Calculated properties

1. tungsten vanadium chromium nitride (W3VCrN5) (R3m), on the lattice of Nb3VCrN5: PBEsol+DMFT Sommerfeld coefficient γ 12.90 mJ/(mol K²)
2. Na3Zn2O4 (Pnnm): r²SCAN ΔE_hull 62 meV/atom, energy of cohesion 3.39 eV/atom, density of states at the Fermi level 0.40 per eV per atom, bare linear specific-heat coefficient γb 8.46 mJ/(mol K²), volumetric mass density 3.95 g/cm3
3. RhBa4TeI2 (P2/m): r2SCAN+rVV10 ΔE_hull 13 meV/atom, energy of cohesion 3.93 eV/atom, density of states at the Fermi level 0.47 per eV per atom, bare linear specific-heat coefficient γb 8.96 mJ/(mol K²), volumetric mass density 5.22 g/cm3, energy of formation including the spin-orbit interaction -1.404 eV/atom
4. Ta-V-Re compound Ta2V3Re (R-3m): PBEsol+DMFT Sommerfeld coefficient γ 7.086 mJ/(mol K²)
5. Y3BC3 (P4/mmm): r²SCAN ΔE_hull 10 meV/atom, energy of cohesion 6.49 eV/atom, density of states at the Fermi level 0.16 per eV per atom, bare linear specific-heat coefficient γb 2.59 mJ/(mol K²), volumetric mass density 4.87 g/cm3
6. WC-type molybdenum phosphide (MoP), -2% biaxial strain in the (11-20) plane: PBEsol+DMFT Sommerfeld coefficient γ 2.044 mJ/(mol K²); vs experiment: MoP (P-6m2): Sommerfeld coefficient = 2.38 mJ/(mol K²) (from the heat capacity, on a single crystal)
7. titanium nitride (TiN): PET-MAD, by thermodynamic integration melting point predicted by a universal machine-learning interatomic potential 3945 K, heat of fusion by a universal potential 129.2 kJ/mol, volume change on melting (universal potential) 24.2 %; vs experiment: melting point = 3090 °C (ceramic)
8. Ti-Nb-Sn compound TiNb5Sn2 (P-4m2): r²SCAN ΔE_hull 23 meV/atom, energy of cohesion 5.66 eV/atom, density of states at the Fermi level 1.31 per eV per atom, bare linear specific-heat coefficient γb 24.64 mJ/(mol K²), volumetric mass density 8.39 g/cm3, energy of formation including the spin-orbit interaction -0.237 eV/atom
9. niobium nickel silicide (NbNiSi2) (P4/nmm): PBEsol+DMFT Sommerfeld coefficient γ 11.852 mJ/(mol K²)
10. Mg-Hf-Ti compound MgHfTi (Cmcm): r²SCAN ΔE_hull 85 meV/atom, energy of cohesion 4.18 eV/atom, density of states at the Fermi level 0.66 per eV per atom, bare linear specific-heat coefficient γb 4.65 mJ/(mol K²), volumetric mass density 6.74 g/cm3, energy of formation including the spin-orbit interaction 0.073 eV/atom
11. rhodium palladium arsenide (RhPdAs), slab model of the (100) surface, about 8 Å thick (on the ordered crystal's own axes), with Ir for the outermost Rh: PBEsol+DMFT Sommerfeld coefficient γ 3.021 mJ/(mol K²)
12. neodymium protactinium oxide (NdPaO4) (I41/amd): r2SCAN, harmonic edge wavenumber ratio ν_high/ν_low for the first gap in the r2SCAN lattice vibration spectrum (1 in the absence of a gap) 1.02, r2SCAN ZPE 58.7 meV/atom, entropy of lattice vibrations at 298 K at the r2SCAN level 128.4 J/(mol K)
13. Ti2V2CN3 (Cmmm), +1.2% uniaxial strain along [001]: PBEsol+DMFT Sommerfeld coefficient γ 14.464 mJ/(mol K²)
14. Pb3GeO8 (Immm): r2SCAN, harmonic edge wavenumber ratio ν_high/ν_low for the first gap in the r2SCAN lattice vibration spectrum (1 in the absence of a gap) 1.11, r2SCAN ZPE 60.4 meV/atom, entropy of lattice vibrations at 298 K at the r2SCAN level 272 J/(mol K)
15. Rh-Pd-Pt compound RhPdPt2 (P4/mmm): r²SCAN ΔE_hull 0.0 meV/atom, energy of cohesion 5.27 eV/atom, density of states at the Fermi level 1.17 per eV per atom, bare linear specific-heat coefficient γb 11.00 mJ/(mol K²), volumetric mass density 16.71 g/cm3, energy of formation including the spin-orbit interaction -0.047 eV/atom
16. BaNd2CuO5 (P4/mbm): r²SCAN phonon entropy Sph(50 K) 18.0 J/(mol K), phonon entropy Sph(100 K) 65.7 J/(mol K), phonon entropy Sph(200 K) 157.5 J/(mol K), phonon entropy Sph(298 K) 228.6 J/(mol K), phonon entropy Sph(600 K) 371.7 J/(mol K), phonon entropy Sph(1000 K) 483.3 J/(mol K)
17. BaLa2IrO8 (P2/m): r²SCAN phonon entropy Sph(50 K) 26 J/(mol K), phonon entropy Sph(100 K) 83 J/(mol K), phonon entropy Sph(200 K) 194 J/(mol K), phonon entropy Sph(298 K) 283 J/(mol K), phonon entropy Sph(600 K) 468 J/(mol K), phonon entropy Sph(1000 K) 614 J/(mol K)
18. CuAu-ordered Ga2SbAs (P-4m2), element: Sb: PBEsol, harmonic ω_upper/ω_lower for the first phonon band gap (PBEsol, 1 if none) 1, ZPE (PBEsol) 29.2 meV/atom, vibrational contribution to the entropy at T = 298 K from DFT-PBEsol 145.2 J/(mol K), average Sb vibrational frequency (PBEsol) 131 cm-1, mean force constant of Sb (PBEsol) 160 N/m, one-dimensional root mean square displacement of antimony atoms at 0 K (PBEsol) 0.0387 Å
19. Ni-Rh-Zn compound NiRh4Zn3 (Pmmm): r²SCAN ΔE_hull 32 meV/atom, energy of cohesion 4.15 eV/atom, density of states at the Fermi level 0.61 per eV per atom, bare linear specific-heat coefficient γb 11.44 mJ/(mol K²), volumetric mass density 10.55 g/cm3
20. La-Cu-Al compound LaCu4Al (P-6m2): r²SCAN ΔE_hull 68 meV/atom, energy of cohesion 4.06 eV/atom, density of states at the Fermi level 0.59 per eV per atom, bare linear specific-heat coefficient γb 8.34 mJ/(mol K²), volumetric mass density 7.14 g/cm3
21. gold tin antimonide (Au3Sn3Sb) (P21/m): r²SCAN ΔE_hull 100 meV/atom, energy of cohesion 3.25 eV/atom, density of states at the Fermi level 0.37 per eV per atom, bare linear specific-heat coefficient γb 6.16 mJ/(mol K²), volumetric mass density 10 g/cm3, energy of formation including the spin-orbit interaction -0.029 eV/atom
22. barium rhodium phosphide (BaRh2P2) (I4/mmm): r²SCAN heat capacity at constant volume (50 K) 35.0 J/(mol K), heat capacity at constant volume (100 K) 70.0 J/(mol K), heat capacity at constant volume (200 K) 103.5 J/(mol K), heat capacity at constant volume (298 K) 114.0 J/(mol K), heat capacity at constant volume (600 K) 122.0 J/(mol K), heat capacity at constant volume (1000 K) 123.5 J/(mol K)
23. Zr-Ni-Cu compound ZrNi2Cu (Pmmn): r²SCAN ΔE_hull 43 meV/atom, energy of cohesion 5.04 eV/atom, density of states at the Fermi level 0.48 per eV per atom, bare linear specific-heat coefficient γb 4.52 mJ/(mol K²), volumetric mass density 8.50 g/cm3
24. Fe-Co-Al compound FeCoAl2 (Fm-3m), at 10 GPa: r²SCAN lowest zone-center optical phonon frequency (negative if imaginary) 280.8 cm-1, direction-averaged CLTE at 300 K 6.529 ppm/K, Grüneisen parameter at 300 K 1.457, isobaric heat capacity at 300 K 84.96 J/(mol K), standard entropy at 298.15 K 76.20 J/(mol K)